{"compound": "FeI2 (iron(II) iodide)", "space_group": "P-3m1", "method": "r²SCAN+rVV10", "mean atomic volume [Å3/atom]": 31.8}
{"compound": "SrCu2O3", "space_group": "Cmmm", "method": "r²SCAN+U", "mean atomic volume [Å3/atom]": 13.2}
{"compound": "HfPd4In3", "space_group": "R-3m", "method": "DFT (r2SCAN)", "mean atomic volume [Å3/atom]": 17.6}
{"compound": "NaLiMgZrSe4", "space_group": "P2/m", "method": "DFT (PBEsol)", "mean atomic volume [Å3/atom]": 21.4}
{"compound": "Lu(SeO3)F", "space_group": "P21/m", "method": "r²SCAN+rVV10", "mean atomic volume [Å3/atom]": 15.7}
{"compound": "Ca2NH", "space_group": "P-3m1", "method": "rVV10", "mean atomic volume [Å3/atom]": 16.4, "experiment": "Ca2NH (Fd-3m): volume = 16.28 Å³/atom (293 K, diffraction)"}
{"compound": "GeSb2S7", "space_group": "P-1", "method": "r²SCAN+rVV10", "mean atomic volume [Å3/atom]": 30.1}
{"compound": "alpha-germanium telluride", "space_group": "R3m", "system": "biaxial ε_∥ = -0.5%, (0001) plane", "method": "PET-MAD-S 1.6 (machine-learned potential)", "mean atomic volume [Å3/atom]": 27.7, "experiment": "unstrained GeTe (Fm-3m): volume = 27.16 Å³/atom (diffraction)"}